First-principles data

Within r2SCAN, harmonic, calcium magnesium nitride (CaMg2N2) (P-3m1) is found to have a high-to-low edge ratio of the lowest-lying vibrational band gap at the r2SCAN level (1 if no gap opens) of 1, a zero-point energy (ZPE) calculated with r2SCAN of 65.2 meV atom⁻¹, a DFT (r2SCAN) vibrational entropy at T = 298 K of 86.0 J/(mol K) and a CV(298 K) from r2SCAN harmonic phonons of 97.0 J/(mol K).
AlScLa2O6 (R-3) was studied in r2SCAN, harmonic, where its high-to-low edge ratio of the lowest-lying vibrational band gap at the r2SCAN level (1 if no gap opens) equals 1, its zero-point energy (ZPE) calculated with r2SCAN equals 63.7 meV atom⁻¹, its DFT (r2SCAN) vibrational entropy at T = 298 K equals 203 J/(mol K) and its CV(298 K) from r2SCAN harmonic phonons equals 194 J/(mol K).
Within r2SCAN+D4, harmonic, tungsten sulfoselenide (WSeS) (R3m) is found to have a high-to-low edge ratio of the lowest-lying vibrational band gap at the r2SCAN level (1 if no gap opens) of 1.27, a zero-point energy (ZPE) calculated with r2SCAN of 43.8 meV atom⁻¹, a DFT (r2SCAN) vibrational entropy at T = 298 K of 79.2 J/(mol K) and a CV(298 K) from r2SCAN harmonic phonons of 66.3 J/(mol K).
When NiO (Fm-3m) is measured, the standard entropy is 9.08 cal/(mol K) (298.15 K, low-temperature calorimetry) and the heat capacity is 44.4 J/(mol K) (at 298.15 K, from several heat-capacity studies). Within harmonic phonons (r2SCAN, with PBE+U's Born charges), NiO (Fm-3m) is found to have a high-to-low edge ratio of the lowest-lying vibrational band gap at the r2SCAN level (1 if no gap opens) of 1, a zero-point energy (ZPE) calculated with r2SCAN of 58.8 meV atom⁻¹, a DFT (r2SCAN) vibrational entropy at T = 298 K of 37.8 J/(mol K) and a CV(298 K) from r2SCAN harmonic phonons of 40.6 J/(mol K).
InSc2H2 (I4/mmm) (element: In) was studied in r2SCAN, harmonic, where its high-to-low edge ratio of the lowest-lying vibrational band gap at the r2SCAN level (1 if no gap opens) equals 1.11, its zero-point energy (ZPE) calculated with r2SCAN equals 100.6 meV atom⁻¹, its DFT (r2SCAN) vibrational entropy at T = 298 K equals 102.0 J/(mol K), its average vibrational frequency of In (r2SCAN) equals 107 1/cm, its r²SCAN average force constant of indium equals 91 N/m and its square root of the one-axis MSD of indium atoms at 0 K calculated with the r²SCAN functional equals 0.04 Å.
Within r2SCAN, harmonic, layered RhLiO2 (element: Li) is found to have a high-to-low edge ratio of the lowest-lying vibrational band gap at the r2SCAN level (1 if no gap opens) of 1, a zero-point energy (ZPE) calculated with r2SCAN of 66.8 meV atom⁻¹, a DFT (r2SCAN) vibrational entropy at T = 298 K of 68.4 J/(mol K), an average vibrational frequency of Li (r2SCAN) of 271 1/cm, a r²SCAN average force constant of lithium of 33 N/m and a square root of the one-axis MSD of lithium atoms at 0 K calculated with the r²SCAN functional of 0.0991 Å.
Experimentally, SnF4 (I4/mmm) has a standard entropy of 115 J/(mol K) (298.15 K). tin(IV) fluoride (SnF4) (I4_1/amd) was studied in r2SCAN+rVV10, harmonic, where its high-to-low edge ratio of the lowest-lying vibrational band gap at the r2SCAN level (1 if no gap opens) equals 1.05, its zero-point energy (ZPE) calculated with r2SCAN equals 58.4 meV atom⁻¹, its DFT (r2SCAN) vibrational entropy at T = 298 K equals 108.5 J/(mol K) and its CV(298 K) from r2SCAN harmonic phonons equals 100.5 J/(mol K).
Within r2SCAN, harmonic, PtLaSb (F-43m) (element: Pt) is found to have a high-to-low edge ratio of the lowest-lying vibrational band gap at the r2SCAN level (1 if no gap opens) of 1.08, a zero-point energy (ZPE) calculated with r2SCAN of 18.5 meV atom⁻¹, a DFT (r2SCAN) vibrational entropy at T = 298 K of 139.8 J/(mol K), an average vibrational frequency of Pt (r2SCAN) of 59 1/cm, a r²SCAN average force constant of platinum of 48 N/m and a square root of the one-axis MSD of platinum atoms at 0 K calculated with the r²SCAN functional of 0.0418 Å.
KScW2O8 (C2/c) was studied in r2SCAN, harmonic, where its high-to-low edge ratio of the lowest-lying vibrational band gap at the r2SCAN level (1 if no gap opens) equals 1.02, its zero-point energy (ZPE) calculated with r2SCAN equals 70.5 meV atom⁻¹ and its DFT (r2SCAN) vibrational entropy at T = 298 K equals 233 J/(mol K).
Within r2SCAN, harmonic, InPt2Sb (P-6m2) is found to have a high-to-low edge ratio of the lowest-lying vibrational band gap at the r2SCAN level (1 if no gap opens) of 1, a zero-point energy (ZPE) calculated with r2SCAN of 21.2 meV atom⁻¹ and a DFT (r2SCAN) vibrational entropy at T = 298 K of 168.8 J/(mol K).
ZnLi4PF3 (Cmcm) was studied in r2SCAN, harmonic, where its high-to-low edge ratio of the lowest-lying vibrational band gap at the r2SCAN level (1 if no gap opens) equals 1, its zero-point energy (ZPE) calculated with r2SCAN equals 53.6 meV atom⁻¹ and its DFT (r2SCAN) vibrational entropy at T = 298 K equals 194.4 J/(mol K).
Within r2SCAN, harmonic, AlNb2ScC2 (P6_3/mmc) is found to have a high-to-low edge ratio of the lowest-lying vibrational band gap at the r2SCAN level (1 if no gap opens) of 1.45, a zero-point energy (ZPE) calculated with r2SCAN of 64.8 meV atom⁻¹ and a DFT (r2SCAN) vibrational entropy at T = 298 K of 111.0 J/(mol K).
Within r2SCAN, harmonic, ZnCa2Li (Fm-3m) is found to have a high-to-low edge ratio of the lowest-lying vibrational band gap at the r2SCAN level (1 if no gap opens) of 1.4, a zero-point energy (ZPE) calculated with r2SCAN of 27.2 meV atom⁻¹ and a DFT (r2SCAN) vibrational entropy at T = 298 K of 150.8 J/(mol K).
Measurements on AuCl (I41/amd) find a heat capacity of 11.65 cal/(mol K) (298 K). Within r2SCAN+D4, harmonic, gold(I) chloride (AuCl) (Cmme) is found to have a high-to-low edge ratio of the lowest-lying vibrational band gap at the r2SCAN level (1 if no gap opens) of 1.64, a zero-point energy (ZPE) calculated with r2SCAN of 25.3 meV atom⁻¹, a DFT (r2SCAN) vibrational entropy at T = 298 K of 91.4 J/(mol K) and a CV(298 K) from r2SCAN harmonic phonons of 47.2 J/(mol K).
Within r2SCAN, harmonic, Co3ScC (Pm-3m) is found to have a high-to-low edge ratio of the lowest-lying vibrational band gap at the r2SCAN level (1 if no gap opens) of 1.69, a zero-point energy (ZPE) calculated with r2SCAN of 52.0 meV atom⁻¹ and a DFT (r2SCAN) vibrational entropy at T = 298 K of 121.0 J/(mol K).
Within r2SCAN, harmonic, ScNiSi2 (Cmcm) (element: Ni) is found to have a high-to-low edge ratio of the lowest-lying vibrational band gap at the r2SCAN level (1 if no gap opens) of 1.14, a zero-point energy (ZPE) calculated with r2SCAN of 47.6 meV atom⁻¹, a DFT (r2SCAN) vibrational entropy at T = 298 K of 95.6 J/(mol K), an average vibrational frequency of Ni (r2SCAN) of 216 1/cm, a r²SCAN average force constant of nickel of 193 N/m and a square root of the one-axis MSD of nickel atoms at 0 K calculated with the r²SCAN functional of 0.0403 Å.
UMgRa2O6 (Fm-3m) was studied in r2SCAN, harmonic, where its high-to-low edge ratio of the lowest-lying vibrational band gap at the r2SCAN level (1 if no gap opens) equals 1.04, its zero-point energy (ZPE) calculated with r2SCAN equals 50.1 meV atom⁻¹, its DFT (r2SCAN) vibrational entropy at T = 298 K equals 262 J/(mol K) and its ω_tilt of the octahedra in r2SCAN (< 0 if imaginary) equals 121 1/cm.
Within r2SCAN, harmonic, LaPtCu (P63/mmc) is found to have a high-to-low edge ratio of the lowest-lying vibrational band gap at the r2SCAN level (1 if no gap opens) of 1.28, a zero-point energy (ZPE) calculated with r2SCAN of 19.1 meV atom⁻¹ and a DFT (r2SCAN) vibrational entropy at T = 298 K of 137.4 J/(mol K).
SiN (Cmc21) was studied in r2SCAN, harmonic, where its high-to-low edge ratio of the lowest-lying vibrational band gap at the r2SCAN level (1 if no gap opens) equals 1.22, its zero-point energy (ZPE) calculated with r2SCAN equals 105.9 meV atom⁻¹ and its DFT (r2SCAN) vibrational entropy at T = 298 K equals 21.0 J/(mol K).
Zn2Se2·5H2O (C2) was studied in r2SCAN+D4, harmonic, where its high-to-low edge ratio of the lowest-lying vibrational band gap at the r2SCAN level (1 if no gap opens) equals 1.06, its zero-point energy (ZPE) calculated with r2SCAN equals 188.7 meV atom⁻¹, its DFT (r2SCAN) vibrational entropy at T = 298 K equals 327 J/(mol K) and its CV(298 K) from r2SCAN harmonic phonons equals 258 J/(mol K).
Within r2SCAN, harmonic, Cs3BaHTe2 (I4mm) (element: Ba) is found to have a high-to-low edge ratio of the lowest-lying vibrational band gap at the r2SCAN level (1 if no gap opens) of 5.42, a zero-point energy (ZPE) calculated with r2SCAN of 28.3 meV atom⁻¹, a DFT (r2SCAN) vibrational entropy at T = 298 K of 358.4 J/(mol K), a CV(298 K) from r2SCAN harmonic phonons of 158.9 J/(mol K) and an average vibrational frequency of Ba (r2SCAN) of 52 1/cm.
Within r2SCAN, harmonic, AuPd2 (Pnma) (element: Au) is found to have a high-to-low edge ratio of the lowest-lying vibrational band gap at the r2SCAN level (1 if no gap opens) of 1, a zero-point energy (ZPE) calculated with r2SCAN of 23.3 meV atom⁻¹, a DFT (r2SCAN) vibrational entropy at T = 298 K of 118.8 J/(mol K), an average vibrational frequency of Au (r2SCAN) of 105 1/cm, a r²SCAN average force constant of gold of 146 N/m and a square root of the one-axis MSD of gold atoms at 0 K calculated with the r²SCAN functional of 0.0311 Å.
V2Mg3B2O4 (R-3m) was studied in r2SCAN, harmonic, where its high-to-low edge ratio of the lowest-lying vibrational band gap at the r2SCAN level (1 if no gap opens) equals 1, its zero-point energy (ZPE) calculated with r2SCAN equals 79.8 meV atom⁻¹ and its DFT (r2SCAN) vibrational entropy at T = 298 K equals 151 J/(mol K).
NbRbCl6 (R-3) (element: Rb) was studied in r2SCAN+rVV10, harmonic, where its high-to-low edge ratio of the lowest-lying vibrational band gap at the r2SCAN level (1 if no gap opens) equals 1.31, its zero-point energy (ZPE) calculated with r2SCAN equals 30.0 meV atom⁻¹, its DFT (r2SCAN) vibrational entropy at T = 298 K equals 307.2 J/(mol K), its CV(298 K) from r2SCAN harmonic phonons equals 186.4 J/(mol K), its average vibrational frequency of Rb (r2SCAN) equals 56 1/cm and its square root of the one-axis MSD of rubidium atoms at 298 K calculated with the r²SCAN functional equals 0.196 Å.
BaNaSi2O6 (Fm-3m) was studied in r2SCAN, harmonic, where its high-to-low edge ratio of the lowest-lying vibrational band gap at the r2SCAN level (1 if no gap opens) equals 1.08, its zero-point energy (ZPE) calculated with r2SCAN equals 65.0 meV atom⁻¹ and its DFT (r2SCAN) vibrational entropy at T = 298 K equals 176 J/(mol K).
Within r2SCAN+rVV10, harmonic, NbLi4Se2Cl3 (R3m) is found to have a high-to-low edge ratio of the lowest-lying vibrational band gap at the r2SCAN level (1 if no gap opens) of 1, a zero-point energy (ZPE) calculated with r2SCAN of 38.5 meV atom⁻¹ and a DFT (r2SCAN) vibrational entropy at T = 298 K of 279 J/(mol K).
Cu2KF5 (Cmmm) was studied in harmonic phonons (r2SCAN, with PBEsol's Born charges), where its high-to-low edge ratio of the lowest-lying vibrational band gap at the r2SCAN level (1 if no gap opens) equals 1, its zero-point energy (ZPE) calculated with r2SCAN equals 43.4 meV atom⁻¹, its DFT (r2SCAN) vibrational entropy at T = 298 K equals 226.4 J/(mol K) and its CV(298 K) from r2SCAN harmonic phonons equals 175.2 J/(mol K).
Within r2SCAN, harmonic, NpLaCs2O6 (Fm-3m) is found to have a high-to-low edge ratio of the lowest-lying vibrational band gap at the r2SCAN level (1 if no gap opens) of 1.21, a zero-point energy (ZPE) calculated with r2SCAN of 44.3 meV atom⁻¹, a DFT (r2SCAN) vibrational entropy at T = 298 K of 292 J/(mol K), a CV(298 K) from r2SCAN harmonic phonons of 217 J/(mol K) and an ω_tilt of the octahedra in r2SCAN (< 0 if imaginary) of 146 1/cm.
niobium iron antimonide (NbFeSb) (F-43m) (element: Sb) was studied in r2SCAN, harmonic, where its high-to-low edge ratio of the lowest-lying vibrational band gap at the r2SCAN level (1 if no gap opens) equals 1, its zero-point energy (ZPE) calculated with r2SCAN equals 38.2 meV atom⁻¹, its DFT (r2SCAN) vibrational entropy at T = 298 K equals 84.0 J/(mol K), its CV(298 K) from r2SCAN harmonic phonons equals 68.4 J/(mol K), its average vibrational frequency of Sb (r2SCAN) equals 168 1/cm and its square root of the one-axis MSD of antimony atoms at 298 K calculated with the r²SCAN functional equals 0.059 Å.
AcLaO3 (P3m1) was studied in r2SCAN, harmonic, where its high-to-low edge ratio of the lowest-lying vibrational band gap at the r2SCAN level (1 if no gap opens) equals 1, its zero-point energy (ZPE) calculated with r2SCAN equals 44.9 meV atom⁻¹ and its DFT (r2SCAN) vibrational entropy at T = 298 K equals 139.5 J/(mol K).
SrLiBr3 (Cmcm) (element: Li) was studied in r2SCAN+rVV10, harmonic, where its high-to-low edge ratio of the lowest-lying vibrational band gap at the r2SCAN level (1 if no gap opens) equals 1.09, its zero-point energy (ZPE) calculated with r2SCAN equals 22.6 meV atom⁻¹, its DFT (r2SCAN) vibrational entropy at T = 298 K equals 209.5 J/(mol K), its CV(298 K) from r2SCAN harmonic phonons equals 120.5 J/(mol K), its average vibrational frequency of Li (r2SCAN) equals 209 1/cm and its square root of the one-axis MSD of lithium atoms at 298 K calculated with the r²SCAN functional equals 0.220 Å.
LaKTe2 (P-3m1) (element: K) was studied in r2SCAN+rVV10, harmonic, where its high-to-low edge ratio of the lowest-lying vibrational band gap at the r2SCAN level (1 if no gap opens) equals 1, its zero-point energy (ZPE) calculated with r2SCAN equals 17.5 meV atom⁻¹, its DFT (r2SCAN) vibrational entropy at T = 298 K equals 186.4 J/(mol K), its CV(298 K) from r2SCAN harmonic phonons equals 98.0 J/(mol K), its average vibrational frequency of K (r2SCAN) equals 103 1/cm and its one-dimensional root-mean-square displacement of potassium at 298 K from dispersion-corrected r2SCAN equals 0.155 Å.